{"formula": "BaScS2F", "sg": "P4/mmm, tetragonal", "xc": "r2SCAN", "mean longitudinal polar phonon [meV]": 41}
{"formula": "intermetallic Ta2WRu", "sg": "Fm-3m, cubic", "xc": "r2SCAN", "states at the Fermi level per eV per atom of its element (Ta 5d)": 0.16, "states at the Fermi level per eV per atom of its element (W 5d)": 0.24, "states at the Fermi level per eV per atom of its element (Ru 4d)": 0.14}
{"formula": "xenotime YPO4", "sg": "I41/amd", "case": "gap: HSE06, wavelength: 589, thickness: 500", "xc": "r2SCAN with independent particles and HSE06's gap, at long wavelengths", "long-wave refractive index by independent particles": 1.73, "long-wave birefringence by independent particles": 0.073, "experimental value": "refractive index = 1.72, size of the birefringence = 0.095 (xenotime, at 589 nm)"}
{"formula": "Pbcn W2C(101)/R-3m NaTmS2(0001) Schottky contact", "xc": "r2SCAN+rVV10 with HSE06 band edges", "remark": "this method failed a lab check: a barrier's change between two metals on one substrate; 4f levels left out", "electron barrier [eV]": 0.71, "hole barrier [eV]": 2.46}
{"formula": "intermetallic NpIn3", "sg": "Pm-3m, cubic", "xc": "r2SCAN", "nearest neighbours (Np–In) [Å]": 3.28}
{"formula": "zirconium thallium carbide (Zr5Tl2C3)", "sg": "R-3m, rhombohedral", "xc": "r2SCAN", "bulk modulus [GPa]": 137}
{"formula": "potassium iron chloride (K2FeCl4)", "sg": "P21, monoclinic", "xc": "r2SCAN+U+rVV10", "distance to the next valence band of its spin [eV]": 0.88}
{"formula": "Rb3KZn2Sn2", "sg": "Pm", "case": "Sr substituting for Rb (site 3 of 3), 1 in 12", "xc": "PBEsol", "substitution energy [eV]": -0.16}
{"formula": "BiNi2ScO6", "sg": "R3", "xc": "r2SCAN+U and HSE06", "highest polar longitudinal frequency [cm-1]": 650}
{"formula": "Ca3Al2Si3O12", "sg": "Ia-3d, cubic", "xc": "r2SCAN", "electrons per atom (filled shells, Al 3p)": 0.7, "band centre from the valence band top (filled shells, Al 3p) [eV]": -4.18, "electrons per atom (filled shells, Si 3p)": 0.9, "band centre from the valence band top (filled shells, Si 3p) [eV]": -3.96, "electrons per atom (filled shells, O 2p)": 5.2, "band centre from the valence band top (filled shells, O 2p) [eV]": -2.22}
{"formula": "glassy Fe0.77Zr0.11B0.12", "xc": "r2SCAN", "remark": "a learned potential made the glass", "harmonic heat capacity (500 K) [J/(g K)]": 0.440, "harmonic heat capacity (600 K) [J/(g K)]": 0.445}
{"formula": "Mg2C3 (dimagnesium tricarbide)", "sg": "C2/m, monoclinic", "case": "(010) facet, 11.6 Å thick film", "xc": "LDA", "surface electron affinity [eV]": 2.84}
{"formula": "CoNiCuSn2", "sg": "P3m1", "case": "-1% biaxial strain in the (11-20) plane", "xc": "PBEsol", "remark": "without LO-TO splitting", "highest zone-center phonon frequency [cm-1]": 276}
{"formula": "Sr2SiS4", "sg": "Ama2, orthorhombic", "xc": "HSE06", "calculated band gap [eV]": 4.41, "experimental value": "Sr2SiS4 (P21/m): optical gap = 4.35 eV (roughly, the onset of absorption, at an unstated temperature, by diffuse reflectance, on a powder)"}
{"formula": "strontium gallium germanide (Sr3Ga2Ge4)", "sg": "C2/m, monoclinic", "xc": "r2SCAN", "nearest neighbours (Ga–Ge) [Å]": 2.51, "nearest neighbours (Sr–Ga) [Å]": 3.20, "nearest neighbours (Sr–Ge) [Å]": 3.20}
{"formula": "intermetallic CaLaY2Bi4", "sg": "P2/m, monoclinic", "xc": "r2SCAN+rVV10", "mean Bader basin volume (Ca) [Å³]": 15.5, "mean Bader basin volume (La) [Å³]": 24.6, "mean Bader basin volume (Y) [Å³]": 17.8, "mean Bader basin volume (Bi) [Å³]": 47.3}
{"formula": "intermetallic TaCo4Ga3", "sg": "P4/mmm, tetragonal", "xc": "r2SCAN", "largest atomic moment [μB]": 1.08, "magnetisation [T]": 0.00, "size of the spin polarisation at Fermi level [%]": 0.00, "lead of parallel spins over the best other order [meV per magnetic atom]": -11}
{"formula": "silver vanadium fluoride (AgVF6)", "sg": "C2/m, monoclinic", "xc": "r2SCAN", "electrons per atom (filled shells, Ag 4d)": 9.8, "band centre from the valence band top (filled shells, Ag 4d) [eV]": -0.75, "electrons per atom (filled shells, V 3d)": 2.6, "band centre from the valence band top (filled shells, V 3d) [eV]": -5.75, "electrons per atom (filled shells, F 2p)": 5.5, "band centre from the valence band top (filled shells, F 2p) [eV]": -4.17}
{"formula": "Mn6Co5Ni", "sg": "Immm", "case": "(001) surface, 12.0 Å film", "xc": "PBEsol", "work function [eV]": 4.76}
{"formula": "intermetallic Ta3Cr2", "sg": "I4/mmm, tetragonal", "case": "at the lattice parameters of Ta3Mo2", "xc": "PBEsol", "calculated band gap [eV]": 0.00}
{"formula": "Na3Li(CN2)2", "sg": "R-3", "xc": "r2SCAN", "bulk modulus [GPa]": 38}
{"formula": "sodium cerium scandium selenide (Na4CeSc3Se8)", "sg": "R-3m, rhombohedral", "xc": "r2SCAN", "electrons per atom (filled shells, Ce 5d)": 1.9, "electrons per atom (filled shells, Ce 4f)": 1.2, "band centre from the valence band top (filled shells, Ce 4f) [eV]": -0.30, "electrons per atom (filled shells, Sc 3d)": 1.6, "electrons per atom (filled shells, Se 4p)": 4.9, "band centre from the valence band top (filled shells, Se 4p) [eV]": -3.29}
{"formula": "strontium scandium gallium sulfide (Sr2ScGaS5)", "sg": "Cmc21, orthorhombic", "case": "V_{Sc} defect, at the allowed chemical potentials that minimize its formation energy", "xc": "r2SCAN with HSE06 band edges", "remark": "further charges may be stable", "formation energy with Fermi level at valence band top (charge +1) [eV]": 0.74, "formation energy with Fermi level at valence band top (charge -1) [eV]": 3.06, "formation energy with Fermi level at valence band top (charge -3) [eV]": 6.21}
{"formula": "intermetallic BaY4Al5", "sg": "P4/mmm, tetragonal", "xc": "r2SCAN", "absorption of a small sphere in water (400 to 700 nm) [μm²/μm³]": 14, "absorption of a small sphere in water (700 to 1350 nm) [μm²/μm³]": 3.7}